r2SCAN predicts that NaCrSeS (space group R3m) has a net magnetization of 0.75 μB/atom.

HSE06 predicts that antifluorite K2O (space group Fm-3m) has an a of 6.386 Å. In the lab, K2O (Fm-3m) shows a = 6.45 Å (anti-fluorite, 298 K).

PBEsol gives π-phase SnSe a theoretical band gap Eg of 0.89 eV. In the lab, SnSe (cubic pi-SnS type, 64 atoms per cell, P213) shows a band gap of 1.28 eV (nanostructure, UV-vis-NIR absorption).

r2SCAN gives the vacancy-Ca pair (Va_Al–Ca_Al) in α-Al2O3 (space group R-3c) (remark: Ca_Al–v_Al(0) can rearrange into a lower defect; Ca_Al–v_Al can rearrange into a lower defect; the host may rearrange around v_Al(+1); v_Al can rearrange into a lower defect) a binding energy of the complex (positive means attraction) for (Ca_Al–Va_Al)^0 from Ca_Al^- + Va_Al^+ of 1.31 eV.

HSE06 gives a (11-20)-oriented surface of CsZnAs (space group P-6m2) (8.4 Å thin film) a theoretical smallest direct gap of 1.816 eV.

r2SCAN + SOC gives CaCu2Si2 (space group I4/mmm) (remark: The undoped crystal's own electrons and holes change the coefficient by 10 μV/K or more up to 10²¹ per cm³ at 300 K, up to 10²¹ at 600 K and up to 10²¹ at 900 K, and the second set's often at heavier doping and lower temperature too. Those values hang on the overlap, and on giving electrons and holes the same relaxation time. r2SCAN can close a real gap) an undoped conductivity σ along lattice vector a divided by scattering time τ at room temperature of 630 ×10¹⁸ per Ω m s, an undoped conductivity σ along lattice vector a divided by scattering time τ at 600 K of 630 ×10¹⁸ per Ω m s, an undoped conductivity σ along lattice vector a divided by scattering time τ at 900 K of 630 ×10¹⁸ per Ω m s, an intrinsic c-axis conductivity per unit relaxation time (σc/τ) at room temperature of 890 ×10¹⁸ per Ω m s, an intrinsic c-axis conductivity per unit relaxation time (σc/τ) at T = 600 K of 880 ×10¹⁸ per Ω m s and an intrinsic c-axis conductivity per unit relaxation time (σc/τ) at T = 900 K of 880 ×10¹⁸ per Ω m s.

Boltzmann equation in PET-MAD, on a structure that the potential relaxed and DFT didn't gives ZrPdPb (space group F-43m) (temperature: 300) a MLIP-BTE fraction of phonon thermal conductivity arising from intermode tunneling at room temperature of 0.41 %, a MLIP-BTE ratio of four-phonon to total scattering for heat-conducting modes at room temperature of 6.9 %, a phonon MFP at 50% of cumulative κL at room temperature from the Boltzmann transport equation with an MLIP of 145.6 nm, a lattice contribution to the a-axis thermal conductivity at room temperature (MLFF + BTE) of 10.84 W m-1 K-1, a lattice thermal conductivity along the b axis at room temperature from the Boltzmann transport equation with a machine-learning potential of 10.84 W m-1 K-1 and a phonon thermal conductivity along the c axis at room temperature from the BTE with an ML potential of 10.84 W m-1 K-1.

r2SCAN predicts that BaRhPuS3 (space group Cmcm) has an unscreened plasma frequency of 1.85 eV, a vF,rms of 3.45 ×10⁵ m/s, a ρλ of 51.3 ×10⁻¹⁶ Ω m², a plasma frequency along the direction where it is lowest of 0.26 eV, a Drude plasma energy (maximum over directions) of 3.06 eV and a ρλ along the most favorable axis of 19.4 ×10⁻¹⁶ Ω m².

r2SCAN predicts that a (211)-oriented surface of Ta4PtP (space group P4/mcc) has an E_surf of 2.32 J/m².

r2SCAN gives CrSn2 (space group P6222) (remark: not the ground state) a theoretical band gap Eg of 0.00 eV.

MACE-MPA-0 (machine-learned potential) gives a substitutional N impurity at the O site (next to 2 Ca and 2 Sn) in Ca3Sn2O7 (space group Cmc21) (on 1 of 14 sublattice sites) a ΔE_sub of 4.76 eV.

r2SCAN predicts that Ti2Cr2AlC3 (space group P63/mmc) has a net magnetization of 0.44 μB/atom.

r2SCAN gives Ag2Al3 (space group P1) a g(EF) of 0.32 per eV per atom.

r2SCAN+rVV10 gives Fm-3m Xe(100) on Pnma Sr2Sn(001) an interfacial work of separation of 0.135 J/m², a closest atomic contact across the interface of 3.64 Å and an interface dipole of -0.543 eV.

PET-OMat-S (machine-learned potential) predicts that LiZrIrPb (space group F-43m) has an aggregate compressional wave velocity VP of 4.141 km/s, a polycrystalline shear wave velocity of 2.199 km/s and a θD from elastic constants of 280.1 K.

r2SCAN gives Ni6RuPt (space group P4/mmm) a volume scaling exponent of the magnetic moment of 1.12 and a hydrostatic bulk modulus of 219 GPa.

r2SCAN gives Ti3Nb2Mo (space group P21/m) a wavelength at the reflectance minimum of 390 nm and a minimum reflectance of the dip of 51 %.

r2SCAN predicts that FePd6Ga (space group P4/mmm) has a worst-axis ρ0λ of 12.7 ×10⁻¹⁶ Ω m² and a spin polarization of the current of 41 %.

r2SCAN+rVV10 predicts that BaHfSb2 (space group R-3m) has a worst-axis ρ0λ of 75.0 ×10⁻¹⁶ Ω m².

r2SCAN predicts that Ca2(CO3)F2 (space group Pbcn) has a cell volume per atom of 11.7 Å3/atom. Experiment gives Ca2(CO3)F2 (Pbcn) a volume of 11.82 Å³/atom (diffraction).

LDA gives SnPt3Te8 (space group P-3m1) a density of states N(E) averaged over approximately EF ± 0.4 eV of 0.330 states/eV per atom.

MACE-MPA-0+D3(BJ) (machine-learned potential) gives C2N2S2Se (space group Pnma) (ε_biax = +3.6% in the (001) plane, all other strains zero) a ΔE vs. the undeformed cell of 5.963 meV per atom and a mean in-plane stress (negative in compression) of 1.131 GPa.

r2SCAN gives NaCdScF6 (space group P42nm) a NN Sc–F separation of 2.02 Å, a NN Cd–F separation of 2.21 Å and a NN Na–F separation of 2.24 Å.

r2SCAN gives CaPt2In7 (space group I4/mmm) a Re εr at 633 nm wavelength of -14 and an absorptive part ε2 of the complex permittivity for 633 nm light of 22.